Experimental results

| formula | cell volume V [Å³], measured |
|---|---|
| Lu (hcp (A3), P63/mmc, 2 atoms per cell) | 59.77 |
| BaPtP (cubic LaIrSi-type, P213, 12 atoms per cell, 300 K, powder X-ray diffraction) | 278.8 |
| Ga2Se3 (Cc, Z = 4, diffraction) | 491.1 |
| LiTl (B2, Pm-3m, Z = 1) | 40.64 |
| CsClO4 (cubic KClO4 type, F-43m, Z = 4, form stable above about 220 C) | 506.3 |
| Dy2O3 (Ia-3, Z = 16, diffraction) | 1201 |
| CdCO3 (G0_2 (calcite type), R-3c, hexagonal axes, Z = 6) | 342.5 |
| LiSrAlF6 (P-31c, Z = 2, single crystal) | 226.8 |
| BaF2 (Fm-3m, Z = 4, X-ray powder diffraction standard) | 238 |
| C14H16N2O6Zn (P-1, 39 atoms per cell, 298 K, diffraction) | 372 |
| CuCr2S4 (Fd-3m, 56 atoms per cell, polycrystal, X-ray diffraction) | 947 |
| HgAl2S4 (defect chalcopyrite, I-4, Z = 2, 298 K) | 309 |